Computed values

Crystal  Symmetry  Case  experiment  Method  Result
stannite CuZn2InSe4  -  Cu vacancy defect, in the growth regime where the defect forms most readily  -  r2SCAN with HSE06 band edges  formation energy with Fermi level in mid gap 0.13 eV
PdTeO4  P21/c, No. 14  -  -  r2SCAN shifted to the HSE06 gap  calculated onset above band gap 0.09 eV; onset of direct absorption at 10 per μm 1.88 eV; direct absorption at 589 nm 28 per μm; efficiency of an ideal solar cell 0.5 μm thick by direct absorption 29.9 %
CsVF4  P2/c, No. 13  (0 1 0) surface plane, Cs termination above Cs and 4 F, from the bulk band edges  -  r2SCAN+U  surface ionization energy 3.47 eV
Fe2As3S  Pm, No. 6  -  -  r²SCAN  shear modulus 102 GPa; Young's modulus 238 GPa; Poisson ratio 0.17; density 6.81 g/cm³; hydrostatic bulk modulus 111 GPa; universal anisotropy index 1.4
Zr2CSe  R-3m, No. 166  -  -  r²SCAN  field gradient Vzz (Se) 7.14 ×10²¹ V/m²; field gradient's asymmetry (Se) 0.00
RbC2N7O6  P-1, No. 2  -  volume 13.24 Å³/atom (100 K, diffraction)  r²SCAN  volume 13.6 Å³ per atom
Na6Co(SO4)4·4H2O  P-1, No. 2  -  -  r2SCAN+U  volume 10.6 Å³ per atom
Ac3Pa2N5S2  I4/mmm, No. 139  -  -  r²SCAN  calculated least direct gap 1.21 eV; calculated band gap with spin-orbit coupling 0.73 eV
Na2Li2CoTeO6  C2, No. 5  -  -  r2SCAN+U  largest spin moment within a sphere 2.60 μB
LaNiPdGa2  P4/nmm  -  -  r²SCAN  resistivity times mean free path along worst axis 27.4 ×10⁻¹⁶ Ω m²
CdMoF6  R-3, No. 148  -  -  AK13  largest spin moment on one atom 1.845 μB
MgAsP  C222, No. 21  -  -  PBEsol  onset of strong absorption (10 per μm) 1.974 eV; reflectance at 589 nm 40.15 %; refractive index at 589 nm 4.366; extinction coefficient at 589 nm 0.621; refractive index at 193 nm 1.219; extinction coefficient at 193 nm 2.437